Computed values

* Ti3Nb3Pt2 (space group Pmm2): r2SCAN+SOC average volume per atom 17 Å3/atom
* Ca6Au2N3Cl (space group P-3m1): r2SCAN meta-GGA average volume per atom 20 Å3/atom
* chlorate of potash phase II: r2SCAN meta-GGA average volume per atom 16 Å3/atom [observed: KClO3 (P21/m): volume 17.05 Å³/atom (diffraction)]
* Mn3SiC (space group Cmcm): r2SCAN meta-GGA average volume per atom 11 Å3/atom
* cubic copper(I) nitride: r2SCAN meta-GGA average volume per atom 14 Å3/atom [observed: volume 13.87 Å³/atom (diffraction)]
* C30H36Cl4Mn2N6 (space group P-1): r2SCAN+rVV10 average volume per atom 10 Å3/atom
* Sr2Mg2Zn (space group C2/c): r2SCAN meta-GGA average volume per atom 32 Å3/atom
* Ni3In2Bi5 (space group P-3m1): r2SCAN+rVV10 average volume per atom 24 Å3/atom
* VCrIr3Mn3 (space group P-6m2), -2% [11-20] uniaxial strain: HSE06 hybrid DFT (remark: doubtful: the cells may differ in a second way, such as a distortion that only some of them made, so their differences needn't come from the stated change) average volume per atom 12 Å3/atom
* Ba2CaNbO6 (space group C2/m), -3% [100] uniaxial strain: PET-MAD-S 1.6 (machine-learned potential) average volume per atom 15 Å3/atom
* HfZr2Pt4Ge2Si2 (space group Immm): SOGGA average volume per atom 16 Å3/atom
* ordered AuBr1.5Cl0.5 (space group Pm): HSE06+D3(BJ) average volume per atom 27 Å3/atom
* LaCu4Si2 (space group Cmmm): r2SCAN meta-GGA average volume per atom 16 Å3/atom
* Rb2CeScS4 (space group P2/m): r2SCAN+rVV10 average volume per atom 27 Å3/atom
* Ca5Rh3 (space group P6_3/mcm): r2SCAN meta-GGA average volume per atom 24 Å3/atom
* GdCoC (space group P4_2/mmc): r2SCAN meta-GGA average volume per atom 16 Å3/atom
* LiLuSi (space group F-43m): r2SCAN meta-GGA average volume per atom 19 Å3/atom
* Y3RuIn2 (space group Cmmm): r2SCAN meta-GGA average volume per atom 24 Å3/atom
* Pd2Si (space group P4/nmm): r2SCAN meta-GGA average volume per atom 15 Å3/atom [observed: Pd2Si (P-62m): volume 13.94 Å³/atom (diffraction)]
* ordered Ta2.5Nb0.5C2 (space group C2/m): r2SCAN meta-GGA average volume per atom 13 Å3/atom
* SrFeC (space group P2_1/c): r2SCAN meta-GGA average volume per atom 17 Å3/atom
* TiMo4 (space group C2/m): DFT (PBEsol) average volume per atom 15 Å3/atom
* KAuAsS3 (space group C2/m): r2SCAN+rVV10 average volume per atom 25 Å3/atom
* RbAuSe2O8 (space group P-1): r2SCAN meta-GGA average volume per atom 16 Å3/atom [observed: RbAuSe2O8 (C2/m): volume 15.55 Å³/atom (diffraction)]
* CsNaCdTe2 (space group I-4m2): DFT-LDA average volume per atom 33 Å3/atom
* SrCeHg2 (space group P4/mmm): r2SCAN meta-GGA average volume per atom 30 Å3/atom
* Ti2OSe2 (space group P-3m1): r2SCAN+rVV10 average volume per atom 17 Å3/atom
* Cr3AlC2 (space group P63/mmc): r2SCAN meta-GGA average volume per atom 11 Å3/atom
* LuNi0.25Rh0.75O3 (space group P2_1/c), randomly mixed alloy: r2SCAN+U average volume per atom 11 Å3/atom
* MoNi15Zn4 (space group P4/mmm): r2SCAN meta-GGA average volume per atom 11 Å3/atom
* Sc2NiRuGa2 (space group Pmma), 1 + 1 superlattice: SevenNet-l3i5 (machine-learned potential) average volume per atom 16 Å3/atom
* TaWPd6 (space group Cmmm): HSE06 hybrid DFT average volume per atom 15 Å3/atom